{"formula": "zinc blende GaAs", "sg": "F-43m, No. 216", "case": "+1.2% uniaxial strain along [110]", "observed": "unstrained GaAs (F-43m): band gap 1.4 eV (300 K)", "xc": "DFT-PBE", "calculated smallest direct gap [eV]": 0.292}
{"formula": "CoNa₃O₄", "sg": "Pmn2₁, No. 31", "xc": "r2SCAN+U", "largest atomic moment [μB]": 2.41, "magnetisation [T]": 0.40, "lead of parallel spins over the best other order [meV per magnetic atom]": 2}
{"formula": "HgZnSe₂", "sg": "P3m1, No. 156", "xc": "Stillinger-Weber (force field)", "bulk modulus [GPa]": 59}
{"formula": "MoTiSi₄", "sg": "F222, No. 22", "xc": "DFT (r2SCAN)", "density of states within about 0.4 eV of the Fermi level [states/eV per atom]": 0.335}
{"formula": "LiAgCr2O4", "sg": "P-3m1", "xc": "DFT (r2SCAN)", "magnetic moment [μB/atom]": 0.0}
{"formula": "Co₄LaSi₃P₉", "sg": "R3, No. 146", "xc": "DFT (r2SCAN)", "density [g/cm³]": 5.08, "cohesive energy [eV/atom]": 4.56, "states at Fermi level [per eV per atom]": 0.013}
{"formula": "TaLu₂NaO₆", "sg": "P2₁, No. 4", "xc": "r2SCAN+rVV10", "density [g/cm³]": 8.80, "energy above competing phases [meV/atom]": -4, "cohesive energy [eV/atom]": 7.00}
{"formula": "YRbTe₂", "sg": "P6₃/mmc, No. 194", "xc": "a calculation of effective masses (r2SCAN on HSE06's structure, without spin-orbit coupling)", "hole mass in the lightest direction [mₑ]": 0.44, "hole mass in the heaviest direction [mₑ]": 37.45, "density-of-states mass of the holes [mₑ]": 2.01, "holes' distance to the next band at their edge [eV]": 0.00, "holes' least distance to the next band, among the states near their edge [eV]": 0.00}
{"formula": "Al₃As₂Sb", "sg": "Imm2, No. 44", "case": "+1% biaxial strain in the (001) plane", "xc": "DFT-PBEsol", "remark": "doubtful", "static dielectric constant": 13}
{"formula": "FeNi4P", "sg": "Pmn21", "xc": "DFT (r2SCAN)", "remark": "the magnetic order is undecided", "largest atomic moment [μB]": 3.15, "magnetisation [T]": 0.00, "size of the spin polarisation at Fermi level [%]": 0.0, "lead of parallel spins over the best other order [meV per magnetic atom]": -2}
{"formula": "Tl₂GeF₆", "sg": "P-3m1, No. 164", "xc": "PBE0", "calculated band gap [eV]": 7.0}
{"formula": "Hg₂Lu", "sg": "P6/mmm, No. 191", "xc": "r2SCAN+rVV10, for the best-conducting or the mean polarisation", "energy of the lowest plasmon for the best-conducting or the mean polarisation [eV]": 11.15}
{"formula": "ZrHf₂C₂N", "sg": "P-3m1, No. 164", "case": "on the lattice of Hf2TaC2N", "xc": "DFT-PBEsol", "resistivity times mean free path, ρλ (along c) [10⁻¹⁶ Ω m²]": 22.17}
{"formula": "LaAlSi", "sg": "P-6m2", "case": "on the lattice of SrAlSi", "xc": "DFT (r2SCAN)", "remark": "doubtful", "density of states within about 0.2 eV of the Fermi level [states/eV per atom]": 0.286}
{"formula": "Nb₃TaP₄", "sg": "C2, No. 5", "xc": "DFT (LDA)", "remark": "doubtful: it includes the strain energy of another functional's geometry", "energy of mixing from NbP and TaP in the I41md structure [meV/atom]": -1.225}
{"formula": "Al₃GaN₄", "sg": "Pm, No. 6", "case": "neutral point defect Nᵢ, 32-atom cell", "observed": "Al0.75Ga0.25N (alloy, wurtzite, P63mc): band gap 5.25 eV (film, 300 K, deep-UV photoluminescence)", "xc": "DFT-PBEsol", "calculated widest gap near the Fermi level [eV]": 1.758, "calculated gap between filled and empty levels [eV]": 0.325}